DFT results

r2SCAN run on Mn3Pt4Ga (I4/mmm, No. 139) finished: net moment = 0.00 μB/atom
r²SCAN+rVV10 run on cubic TlBr(110) covered by cubic CoSi2(111) (remark: this method failed a lab check: work of separation) finished: work of separation = 0.514 J/m²
r2SCAN run on CaCu2GeS4 (I-42m, No. 121) finished: strongest Raman line = 363 cm-1, strongest Raman line percent of area = 47, strongest Raman line efficiency = 5900 ×10⁻⁹ per cm per sr, total Raman efficiency = 12000 ×10⁻⁹ per cm per sr, mean electronic permittivity = 6.71
r²SCAN+rVV10 run on monolayer SnS2/Co(0001) (remark: the sheet didn't stay whole) finished: unrelaxed work of separation = 3.33 J/m², spacing = 1.79 Å, work function of the contact = 5.15 eV, change of vacuum level on adding the sheet = 0.0877 eV
r2SCAN run on BaSnO3 (P21/c, No. 14) finished: electron mass (at 2° from the normal to the ab plane) = 0.36 m_e, electron mass (along b) = 0.39 m_e, electron mass (at 2° from a) = 0.51 m_e; vs lab value: BaSnO3 (cubic perovskite, Pm-3m): electron mass 0.36 m_e (film, 7.6e+20 carriers per cm³, heavily n-type doped, nonparabolic band)
Stillinger-Weber (force field) run on Cd2ZnS2Te (Imm2, No. 44) finished: lowest optical phonon at the zone centre (negative if imaginary) = 84.39 cm⁻¹
r²SCAN+rVV10 run on orpiment (As2S3) finished: hole density of states mass = 2.1 m_e, effective density of valence states at 300 K = 7.4e+19 per cm³, distance to the next valence band = 0.11 eV
r²SCAN+rVV10 run on Bi2HfS5 (Pnma, No. 62), spin-paired calculation finished: computed least direct gap = 1.41 eV
evGW0@r²SCAN run on MgPbSn2Te4 (P2/m, No. 10) finished: computed smallest direct gap = 0.579 eV
r2SCAN run on Zr2V4Si3C3 (C2/c, No. 15) finished: states at the Fermi level = 0.67 per eV per atom
r²SCAN+rVV10 run on C16H14N8S2 (P21/c) finished: energy above hull = 294 meV/atom, cohesive energy = 4.91 eV/atom, density = 1.55 g/cm³
r2SCAN run on sodalite-type Li4Ga3Si3O12Cl (remark: without LO-TO splitting) finished: top optical phonon = 1019 cm-1
r²SCAN with hybrid band edges run on amorphous P0.6Ti0.4O2.3 deposited on GaN (remark: a learned potential made the glass) finished: hole barrier = 1.327 eV
MACE-MPA-0 (machine-learned potential) run on TiHf2Nb3C3 (R3) (remark: doubtful: the cell is unstable against strain in DFT) finished: elastic constant C44 = 37.79 GPa, Poisson's ratio (Hill average) = 0.306, longitudinal speed of sound in a polycrystal = 5.111 km/s, transverse speed of sound in a polycrystal = 2.702 km/s, elastic Debye temperature = 366.8 K
vdW-DF3-opt2 run on Sb2SiTe4 (R-3m) finished: energy of formation = -0.03 eV/atom
r2SCAN run on Pt2Cu2Zn7 (Imm2, No. 44) finished: computed band gap with spin-orbit coupling = 0.00 eV
r2SCAN run on 4H-SiC (P63mc, No. 186), gallium–titanium complex (Ga_Si–Ti_Si) finished: lowest energy found relative to the nearest pair (charge -1, 4.36 Å apart) = 0.04 eV
RPA+ on r²SCAN's orbitals run on GaSb, Pd_i diffusion, q = 0 finished: migration barrier (in all three dimensions) = 0.32 eV
r2SCAN run on BaNiO2 (Cmcm, No. 63), +1.6% (100) biaxial strain finished: volume = 16.1 Å³/atom; vs lab value: unstrained BaNiO2 (Cmcm): volume 15.58 Å³/atom (diffraction)
r2SCAN run on Rb2SeOF4 (Cmcm, No. 63) finished: electron density of states mass = 7.3 m_e, effective density of conduction states at 300 K = 5e+20 per cm³, distance to the next conduction band = 0.00 eV, hole mass = 17 m_e, hole density of states mass = 21 m_e, effective density of valence states at 300 K = 2.4e+21 per cm³
r²SCAN+rVV10 with HSE06 band edges run on cubic CdSe(110)/orthorhombic RuSb2(010) interface finished: valence offset (film less substrate) = -0.662 eV, conduction offset (film less substrate) = 0.207 eV
r2SCAN run on Mo2NiRh6 (C2/m, No. 12) finished: quadrupole coupling size (Ni) = 8.38 MHz, highest NQR line (Ni) = 4.43 MHz
r2SCAN run on Al6C3N2 (R-3m, No. 166) finished: thermal pressure at 300 K (a) = 2.2 MPa/K, thermal pressure at 300 K (b) = 2.2 MPa/K, thermal pressure at 300 K (c) = 2.8 MPa/K
r²SCAN+rVV10 run on Bi2InTe4 (R-3m, No. 166) finished: interband ε2 (3 eV) = 28, interband ε2 (5 eV) = 2.7
r²SCAN+D3(BJ) run on TaMo2S3Se3 (Cm), +0.5% biaxial strain in the (001) plane finished: volume = 19.7 Å³/atom
r2SCAN run on olivine-type CaYGaO4, T/K = 600 finished: frequency below which heat is carried (50%) = 66 cm-1, frequency below which heat is carried (90%) = 162 cm-1
r2SCAN run on behoite (Be(OH)2), T/K = 300 finished: lattice thermal conductivity = 12 W/(m K), isotopically pure lattice thermal conductivity = 12 W/(m K), lattice thermal conductivity in 100 nm grains = 8.4 W/(m K), lattice thermal diffusivity = 4.6 mm²/s, isochoric heat capacity = 2.57 MJ/(m³ K)
r²SCAN+rVV10 run on CrTiS4 (C2/m, No. 12) finished: energy of formation = -1.13 eV/atom
r2SCAN run on orthorhombic CdP2, (110) surface, top layer Cd, then CdP2 finished: empty surface states below conduction bottom = 0.11 eV, tensile surface stress averaged over directions = 0.1 N/m
r²SCAN with spin–orbit coupling run on ThGeO4 (I41/a, No. 88), conduction-band electrons finished: Seebeck coefficient at 600 K (doping 1e+18 per cm³) = -562 μV/K, Seebeck coefficient at 600 K (doping 1e+19 per cm³) = -366 μV/K, Seebeck coefficient at 600 K (doping 1e+20 per cm³) = -196 μV/K, Seebeck coefficient at 600 K (doping 1e+21 per cm³) = -119 μV/K
r2SCAN run on Sr3Ir2C (C2/c, No. 15), (131) surface, top layer Sr (out of Sr3Ir2C), then Sr2Ir2C (out of Sr3Ir2C) and Sr3Ir2C finished: work function = 2.59 eV
HSE06 run on Zr4NiS8 (C2/m, No. 12), (100) surface, 12.5 Å slab finished: computed band gap = 0.00 eV